We ran PET-OMat-S (machine-learned potential) on BeZnSTe (space group R3m) and found that its formation energy from the elements is -0.47 eV atom⁻¹. When Si12O23 (space group P1) is calculated with r2SCAN, the magnetic moment per atom is 0.00 Bohr magnetons per atom. Measurements on BP (F-43m) at ambient pressure find a volume of 11.68 Å³/atom (diffraction). We ran GFN1-xTB (tight binding) on cubic BP (at a pressure of 3 GPa) and found that its cell volume per atom is 11.8 Å³/atom. When La6AlInN2 (space group Fm-3m) is calculated with PBEsol, the formation energy from the elements is -0.88 eV atom⁻¹. When MgCu4Sn-type LuMgNi4 is calculated with PBEsol, the density ρ is 8.99 g/cc and the Fermi-level density of states is 0.76 per eV per atom. Experimentally, BN (hexagonal, P63/mmc) has a band gap of 5.8 eV (298 K). We ran HSE06@PBE on BN (space group Fmm2) and found that its calculated E_g is 4.69 eV. We ran r2SCAN+rVV10 on Sr2EuBiO3 (space group C2) and found that its largest atomic magnetic moment is 6.09 Bohr magnetons, its magnetisation μ_0M is 0.36 T, its magnitude of the spin polarisation P at the Fermi energy is 100 % and its energetic preference for ferromagnetism over the lowest-lying alternative ordering is 9 meV per magnetic atom. We ran a Pourbaix diagram (r2SCAN+U, with tabulated energies of ions and oxides) on Sr5Cr4O9 (space group Amm2) (pH: 7) and found that its thermodynamic driving force for aqueous decomposition at pH 7 and a potential of 1.23 V is 1.14 eV atom⁻¹, its atomic fraction lost to dissolution or gas evolution at pH 7 and 1.23 V (excluding O and H) is 100 % and its Pilling–Bedworth ratio for the O-containing solids formed at pH 7 and 1.23 V is 0.0. We ran r2SCAN on CdTe with 20% ZnTe, doped with 10^17.4 cm⁻³ As, grown at 520 °C with anion share 0.2 (remark: in holes, at the solubility limit) and found that its log₁₀ of the upper limit on doping in cm⁻³ is 19.30. We ran PBEsol on zinc blende BeS (space group F-43m) (under uniaxial strain of +0.8% in the [111] direction) and found that its lowest Γ-point phonon frequency excluding acoustic modes (imaginary reported as negative) is 568.4 1/cm, its lattice thermal conductivity (κ_xx + κ_yy + κ_zz)/3 at room temperature is 178.3 W/m-K, its lattice thermal conductivity κ_⊥ (normal to c) at room temperature is 179.6 W/m-K, its lattice thermal conductivity parallel to c (300 K) is 175.6 W/m-K and its mean phonon thermal conductivity κ_ph at room temperature, excluding phonon-isotope scattering is 196.5 W/m-K. When a neutral O vacancy (next to 1 Ir and 2 Mo) in IrMoO5 (space group Amm2) (28-atom cell) is calculated with PBEsol, the near-Fermi-level density of states (DOS, window half-width ≈ 0.4 eV) is 0.307 states/eV per atom. When a sheet of GeSSe (space group P3m1) (1 layer) is calculated with r2SCAN+D3(BJ), the energy of cleavage is 0.31 J m-2.